Calculations on the calcium lanthanum aluminum arsenide Ca3LaAlAs4 [#58] with r2SCAN yield a computed Eg^dir of 0.85 eV.
With HSE06, we obtain for KBaSrYTi4O12 [P2/c] a computed Eg^dir of 6.02 eV, a computed band gap in the presence of spin-orbit coupling of 5.92 eV, a ρ_calc of 3.83 g/cm³ and an energy relative to the most stable decomposition products of 23 meV/atom.
With r2SCAN, we obtain for Sc4SiS8 [#216] a computed Eg^dir of 0.77 eV.
With r2SCAN+rVV10, we obtain for the lithium bismuth uranium sulfide LiBiUS4 [#74] a computed Eg^dir of 0.73 eV and a computed band gap in the presence of spin-orbit coupling of 0.56 eV.
Calculations on Rb5AsS4F2 [#38] with r2SCAN+rVV10 yield a computed Eg^dir of 2.35 eV.
With HSE06, we obtain for C6H2N14O4 [#14] a computed Eg^dir of 3.50 eV and a computed band gap in the presence of spin-orbit coupling of 3.37 eV.
With HSE06, we obtain for the rhenium aluminum silicide ReAlSi [#129] a computed Eg^dir of 1.64 eV, a computed band gap in the presence of spin-orbit coupling of 0.94 eV and a computed direct band gap with SOC of 1.28 eV.
With r2SCAN+rVV10, we obtain for Hg3Te2Cl2 [#199] a computed Eg^dir of 2.21 eV. In the lab, it shows a smallest direct gap of 2.82 eV (295 K, absorption edge).